| compound | functional | theoretical E_gap [eV] | measured |
|---|---|---|---|
| wurtzite GaP | PBEsol+D3(BJ) | 1.34 | GaP (P63mc): band gap 2.19 eV (nanostructure, film, 10 K, photoluminescence excitation) |